Simulation summary

orthorhombic Na5AlO4 [Pbca]
functional: DFT (r2SCAN)
mean atomic volume: 13.2 Å³ per atom
expt.: volume = 13.29 Å³/atom (diffraction)